DFT results

CaF<sub>8</sub>Y<sub>2</sub> in No. 12 by r2SCAN (remark: has imaginary modes; without LO-TO splitting) → highest Γ-point phonon frequency 466 cm-1
F<sub>6</sub>PaSr in No. 225 by r2SCAN → minimum protactinium–fluorine bond distance d<sub>min</sub> 2.20 Å, minimum strontium–fluorine bond distance d<sub>min</sub> 2.42 Å
Mg<sub>2</sub>Pt<sub>9</sub>Ru in No. 123 by PET-OMat-S (machine-learned potential) → mean atomic volume 15.4 Å3/atom
NpO<sub>8</sub>P<sub>2</sub>Sr in No. 64 by r2SCAN+U → E<sub>hull</sub> 0.0 meV per atom, density 5.44 g/cm³
LiRu<sub>3</sub>Y<sub>4</sub> in No. 123 by r2SCAN → mean Bader basin volume V<sub>Bader</sub> of Li 3.7 Å3, mean Bader basin volume V<sub>Bader</sub> of Y 16.6 Å3, mean Bader basin volume V<sub>Bader</sub> of Ru 30.8 Å3
B<sub>6</sub>Rh<sub>8</sub>Sr<sub>3</sub> in No. 69 by r2SCAN → interband ε<sub>2</sub> averaged over 800–2500 nm 23
bcc Cr by PET-OMat-S (machine-learned potential) → mean atomic volume 11.6 Å3/atom; vs expt.: volume 11.99 Å³/atom (diffraction)
CuIrSiS4 in Imma, at 600 K by r2SCAN → third-order force as a percentage of the second-order force for classical thermal displacements 19, % of heat-carrying phonon scattering from 4ph processes 10, off-diagonal contribution to lattice thermal conductivity in percent 4
Sn<sub>2</sub>TiV<sub>5</sub> in No. 115, 119Sn Mössbauer resonance by r2SCAN → isomer shift (IS) at the Sn site relative to CaSnO<sub>3</sub> or SnO<sub>2</sub> 1.45 mm/s, ΔE<sub>Q</sub>(Sn) 0.27 mm/s, main component V<sub>zz</sub> of the EFG tensor at Sn -2.97 ×10²¹ V/m², asymmetry parameter of the electric field gradient at Sn 0.73
ordered Sb<sub>2</sub>Se<sub>1.5</sub>S<sub>1.5</sub> in No. 26 by r2SCAN+rVV10 → B<sub>0</sub> 25 GPa
Cs<sub>2</sub>F<sub>6</sub>Hf in No. 164 by HSE06 → high-frequency dielectric constant ε<sub>∞</sub> 2.18, refractive index 1.48, birefringence Δn 0.022, below-gap reflectance 0.037, electronic part of the polarisability (α<sub>el</sub>) 11.8 Å³ per formula unit
SrAg2SnSe2S2 in C2 by r2SCAN+rVV10 → B<sub>0</sub> 42 GPa
Sb<sub>2</sub>Se<sub>3</sub> (100) (Pnma) grown on CdTe (110) (F-43m) by r2SCAN+rVV10 with HSE06 band edges → valence-band edge of Sb<sub>2</sub>Se<sub>3</sub> above that of CdTe -0.21 eV, conduction-band edge of Sb<sub>2</sub>Se<sub>3</sub> above that of CdTe -0.16 eV
(120)-oriented PtSSn surface in No. 29, Pt-terminated, with Sn<sub>2</sub>S<sub>2</sub> beneath, from the bulk band edges by r2SCAN → surface ionization potential (IP) 5.28 eV
AsNiS in No. 29 by HSE06 → calculated bandgap 0.00 eV
zircon-type O<sub>4</sub>SiZr, Br<sub>i</sub> migration, q=+1 by HSE06 → energy barrier for migration along [0 0 1] 0.30 eV
FeMn<sub>2</sub> in No. 139 by r2SCAN → total magnetic moment per atom 0.00 μ_B/atom
LaF3 in Pmmn, electrons by HSE06 + SOC → thermopower S with 1e+18 carriers/cm³ at 900 K -785 μV/K, thermopower S with 1e+19 carriers/cm³ at 900 K -587 μV/K, thermopower S with 1e+20 carriers/cm³ at 900 K -390 μV/K, thermopower S with 1e+21 carriers/cm³ at 900 K -205 μV/K
Na<sub>2</sub>Te<sub>6</sub>UY<sub>2</sub> in No. 12 by r2SCAN+rVV10 → splitting between the top valence band and the next same-spin band 0.00 eV
Al<sub>12</sub>Si in No. 204 by r2SCAN (remark: metallic, and in good metals electrons carry most of the heat) → bulk/shear modulus ratio 2.59, compressional wave velocity 6.66 km s⁻¹, transverse acoustic velocity 3.36 km s⁻¹, v<sub>m</sub> 3.77 km s⁻¹, Debye temperature (Θ<sub>D</sub>) 440 K, minimum lattice contribution to the thermal conductivity 1.1 W m⁻¹ K⁻¹
Ni<sub>3</sub>Sc<sub>2</sub> in No. 64 by r2SCAN, at 300 K with vibrations → mean atomic volume at room temperature (r²SCAN, lattice vibrations included) 15.12 Å3/atom
Au<sub>2</sub>La<sub>3</sub> in No. 139 by r2SCAN → calculated bandgap 0.00 eV
InAs (110) (F-43m) grown on CdZnTe<sub>2</sub> (112) (P-4m2) [zincblende (110)] by r2SCAN+rVV10 with HSE06 band edges (remark: not checked against measurements) → valence-band edge of InAs above that of CdZnTe<sub>2</sub> 0.08 eV, conduction-band edge of InAs above that of CdZnTe<sub>2</sub> -1.16 eV
Br<sub>2</sub>ClSi in No. 12 by G0W0+BSE → E<sub>B</sub> of the lowest-lying direct exciton 1.500 eV, lowest bright exciton energy 5.803 eV, index of refraction at 589 nm (excitons included) 1.726